First-principles data

At the r2SCAN meta-GGA level, apatite-type Pb5V3O12F shows an energy above hull of 0.0 meV/atom, a cohesive energy of 5.13 eV/atom, a density of 6.95 g/cm³ and a formation energy with spin-orbit coupling of -2.041 eV/atom. According to r2SCAN meta-GGA, CsKCdH4 (Cmcm) has an energy above hull of 23 meV/atom, a cohesive energy of 1.93 eV/atom and a density of 3.12 g/cm³. According to r2SCAN meta-GGA, Na4Ce3NpS8 (R-3m) has an energy above hull of 0.0 meV/atom, a cohesive energy of 4.82 eV/atom, a density of 4.23 g/cm³ and a formation energy with spin-orbit coupling of -2.021 eV/atom. At the r²SCAN+rVV10 level, C10H10Li2O8S2 (P21/c) shows an energy above hull of 151 meV/atom, a cohesive energy of 4.88 eV/atom and a density of 1.73 g/cm³. According to r2SCAN meta-GGA, SrIr2O6 (P-31m) has an energy above hull of 13 meV/atom, a cohesive energy of 5.08 eV/atom, a density of 7.46 g/cm³ and a formation energy with spin-orbit coupling of -1.433 eV/atom. At the r²SCAN+rVV10 level, CdBeTe2 (I-42d) shows an energy above hull of 18 meV/atom, a cohesive energy of 3.03 eV/atom, a density of 5.63 g/cm³ and a formation energy with spin-orbit coupling of -0.462 eV/atom. According to r2SCAN meta-GGA, FrHg3F7 (C2/m) has an energy above hull of 61 meV/atom, a density of 8.51 g/cm³ and a formation energy with spin-orbit coupling of -1.791 eV/atom. At the r²SCAN+U level, Cs2Cu2Si8O19 (P21/m) shows an energy above hull of 0.0 meV/atom and a density of 3.08 g/cm³. According to r2SCAN meta-GGA, potassium tantalate (KTaO3) (Pm-3m) has an energy above hull of 0.0 meV/atom, a cohesive energy of 6.39 eV/atom, a density of 7.01 g/cm³ and a formation energy with spin-orbit coupling of -2.924 eV/atom. Experiment gives it a density of 7.012 g/cm³ (cubic perovskite) and a formation enthalpy of -1408 kJ/mol (perovskite, powder, calorimetry). At the r²SCAN+U level, MgCrF5 (P212121) shows an energy above hull of 43 meV/atom and a density of 3.58 g/cm³. According to r²SCAN+rVV10, Cs2ScI5 (I4mm) has an energy above hull of 66 meV/atom, a cohesive energy of 3.22 eV/atom, a density of 4.00 g/cm³ and a formation energy with spin-orbit coupling of -1.577 eV/atom. According to r2SCAN meta-GGA, AcSbO4 (P21/c) has an energy above hull of 0.0 meV/atom, a cohesive energy of 5.50 eV/atom, a density of 7.33 g/cm³ and a formation energy with spin-orbit coupling of -2.587 eV/atom. At the r²SCAN+rVV10 level, C24H20N2O6 (P-1) shows an energy above hull of 188 meV/atom, a cohesive energy of 5.22 eV/atom and a density of 1.51 g/cm³. At the r2SCAN meta-GGA level, cesium metagermanate (Cs2GeO3) (P21/c) shows an energy above hull of 0.0 meV/atom, a cohesive energy of 4.19 eV/atom and a density of 4.66 g/cm³. According to r2SCAN meta-GGA, YbBiO2I (P21/m) has an energy above hull of 173 meV/atom, a cohesive energy of 4.20 eV/atom, a density of 7.85 g/cm³ and a formation energy with spin-orbit coupling of -1.875 eV/atom. At the r2SCAN meta-GGA level, LiYF4 (I41/a) shows an energy above hull of 0.0 meV/atom, a cohesive energy of 5.59 eV/atom and a density of 4.00 g/cm³. In experiments on it, the density is 3.99 g/cm³ (scheelite, 300 K). At the r²SCAN+rVV10 level, Ca2PaScBi4 (P2/m) shows an energy above hull of 14 meV/atom, a cohesive energy of 4.01 eV/atom, a density of 7.89 g/cm³ and a formation energy with spin-orbit coupling of -0.805 eV/atom. At the r²SCAN+U level, NiScAlO4 (Imma) shows an energy above hull of 55 meV/atom and a density of 4.43 g/cm³. At the r2SCAN meta-GGA level, Zn2(BO3)Cl (R-3c) shows an energy above hull of 14 meV/atom, a cohesive energy of 4.64 eV/atom and a density of 2.96 g/cm³. At the r2SCAN meta-GGA level, Sr4AuZn (P4/mmm) shows an energy above hull of 36 meV/atom, a cohesive energy of 2.34 eV/atom, a density of 4.64 g/cm³ and a formation energy with spin-orbit coupling of -0.332 eV/atom. At the r2SCAN meta-GGA level, AgCu2F6 (P21/c) shows an energy above hull of 15 meV/atom, a cohesive energy of 3.43 eV/atom and a density of 5.11 g/cm³. At the r²SCAN+rVV10 level, LiPbAcS3 (P21/m) shows an energy above hull of 56 meV/atom, a cohesive energy of 4.58 eV/atom, a density of 5.82 g/cm³ and a formation energy with spin-orbit coupling of -1.570 eV/atom. At the r²SCAN+rVV10 level, manganese bismuth telluride (Bi2MnTe4) (C2/m) shows an energy above hull of 25 meV/atom, a cohesive energy of 2.98 eV/atom, a density of 7.25 g/cm³ and a formation energy with spin-orbit coupling of -0.272 eV/atom. At the r²SCAN+rVV10 level, InGaF4 (C2/c) shows an energy above hull of 62 meV/atom, a cohesive energy of 4.07 eV/atom and a density of 3.91 g/cm³.